When BaHAsO₃ in P2₁/m is calculated with r²SCAN, of the electrons alone, at long wavelengths, the refr. index is 1.843 and the optical birefringence is 0.051. When CsNiMoCl₆ in P6̄m2 is calculated with r²SCAN+U+rVV10, the largest atom-resolved magnetic moment is 2.08 μB, the saturation magnetisation μ_0M_s is 0.00 T and the E(lowest non-FM order) − E(FM) is -45 meV per magnetic atom. We ran GGA-PBEsol on Ta₂NbRu₃ in P4/mmm and found that its in-plane ρ0 × λ (⊥ c) is 10.36 10⁻¹⁶ Ω m², its ρλ figure of merit for c-axis transport is 11.76 10⁻¹⁶ Ω m², its Poisson's ratio νH in the Hill approximation is 0.351, its longitudinal wave velocity of the polycrystalline aggregate is 5.133 km s⁻¹, its transverse wave speed cT in a polycrystalline solid is 2.457 km s⁻¹ and its Debye temperature from elastic constants is 329.3 K. When Na₆CdO₄ in P4₂/nmc is calculated with r²SCAN, the ρ is 3.30 g/cm^3, the decomposition energy ΔEd (compound minus competing phases) is -6 meV per atom and the cohesive energy of the solid is 3.09 eV/atom. We ran r²SCAN on Ca₂PF in R3̄m and found that its ρ is 2.59 g/cm^3 and its cohesive energy of the solid is 4.32 eV/atom. We ran r²SCAN+U on PbNiF4 in C2/c and found that its largest atom-resolved magnetic moment is 1.74 μB, its saturation magnetisation μ_0M_s is 0.00 T and its E(lowest non-FM order) − E(FM) is -11 meV per magnetic atom. When Sb2As2Se5I2 in P2 is calculated with r²SCAN+rVV10, the V/N is 31.4 Å3/atom. When indium(III) phosphide is calculated with HSE, the computed band-gap energy is 1.48 eV. Measurements on it find a band gap of 1.3 eV (300 K). When SrZn₂ in P6/mmm is calculated with r²SCAN, the magnetic moment per atom is 0.00 Bohr magnetons per atom. When LiSrBr₃ in Cmcm is calculated with HSE, the computed smallest direct band-gap energy Eg,dir is 5.74 eV. We ran r²SCAN on RbCuH₂ in C2/c and found that its ρ is 3.60 g/cm^3 and its cohesive energy of the solid is 2.52 eV/atom. We ran r²SCAN+rVV10 on RbCu2As4 in I4/mmm and found that its magnetic moment per atom is 0.00 Bohr magnetons per atom. When delta-hafnium mononitride (compare: structure) is calculated with PBEsol against the same structure, the ΔE (PBEsol) with respect to the trial's reported lower-lying structure is 19 meV per atom. When AlSnSbO₆ in P312 is calculated with r²SCAN, the magnetic moment per atom is 0.00 Bohr magnetons per atom. When cubic boron monoarsenide in F4̄3m (P = 2.5 GPa) is calculated with GGA-PBEsol, the length of lattice vector a is 4.741 Å, the ρ is 5.343 g/cm^3, the mean NN distance is 2.053 Å, the minimum first-shell coordination distance d_min of As is 2.053 Å, the longest As bond length in the first coordination shell is 2.053 Å and the ΔV/V is -1.711 %. When BAs (F-43m) at ambient pressure is measured, a = 4.777 Å and the density is 5.22 g/cm³. We ran r²SCAN on VNi₃Sb₄ in P6₃/mmc and found that its ρ is 8.21 g/cm^3, its decomposition energy ΔEd (compound minus competing phases) is 45 meV per atom, its cohesive energy of the solid is 3.82 eV/atom and its density of states at the Fermi level is 0.45 per eV per atom. When Ta₂Ni₃Pt₃ in P2₁/m is calculated with r²SCAN, the V/N is 13.9 Å3/atom. When a (110)-oriented surface of zinc-blende ZnS (film thickness 15.4 Å) is calculated with r²SCAN, the computed band-gap energy is 2.86 eV. In the lab, bulk ZnS (sphalerite, F-43m) shows a band gap of 3.6 eV. We ran r²SCAN on hP16-WB3 in P63/mmc and found that its computed band-gap energy is 0.00 eV. When CdInCl₃ in Pnma is calculated with r²SCAN+rVV10, the formation enthalpy is -1.27 eV/atom. When K2NiF4-type K₂MgF₄ is calculated with SevenNet-l3i5 (machine-learned potential) (remark: without LO-TO splitting), the maximum zone-center phonon frequency (no LO-TO splitting) is 442 cm⁻¹. We ran PET-OMat-S+D3(BJ) (machine-learned potential) on a nanosheet of MnBi₂Te₄ (two monolayers stacked with a 180° twist, tellurium above bismuth) and found that its binding energy per unit area between the two layers is 0.373 J m⁻². We ran r²SCAN+rVV10 on Na2ZnSiSe4 in I-42m and found that its computed smallest direct band-gap energy Eg,dir is 2.46 eV. We ran GGA-PBEsol on Na3As-type trilithium phosphide (biaxially strained by +1% in the (112̄0) plane) and found that its bulk modulus B is 39 GPa. In the lab, Li3P (hexagonal Na3As-type, P63/mmc) shows a bulk modulus of 30 GPa (powder, 300 K, XRD pressure-volume data). When K2PtP2 in Cmcm is calculated with GGA-PBE, the V/N is 27.3 Å3/atom. We ran HSE on scandium oxysulphide in P6₃/mmc and found that its computed band-gap energy is 3.19 eV. We ran r²SCAN on Na₂ThGe₂O₇ in C2/c and found that its ρ is 5.05 g/cm^3, its decomposition energy ΔEd (compound minus competing phases) is 58 meV per atom and its cohesive energy of the solid is 5.41 eV/atom. We ran r²SCAN on Zn₂(NH₂)F₃ in C2 and found that its high-frequency dielectric constant is 2.70. We ran r²SCAN+U on Ba3VO3(BO3) in P21 and found that its V/N is 16.4 Å3/atom. We ran r²SCAN+rVV10 on NaLuTe₂ in R3̄m and found that its ρ is 6.27 g/cm^3, its decomposition energy ΔEd (compound minus competing phases) is -108 meV per atom and its cohesive energy of the solid is 4.17 eV/atom. When Cu₂CdHfTe₄ in Pma2 is calculated with HSEsol, the V/N is 29.2 Å3/atom. When NaCl-type caesium fluoride (biaxially strained by -3% in the (001) plane) is calculated with GGA-PBEsol (remark: without LO-TO splitting), the maximum zone-center phonon frequency (no LO-TO splitting) is 156 cm⁻¹. As measured, CsF (Fm-3m) has a highest zone-centre phonon of 127 cm⁻¹ (film, far-infrared transmission).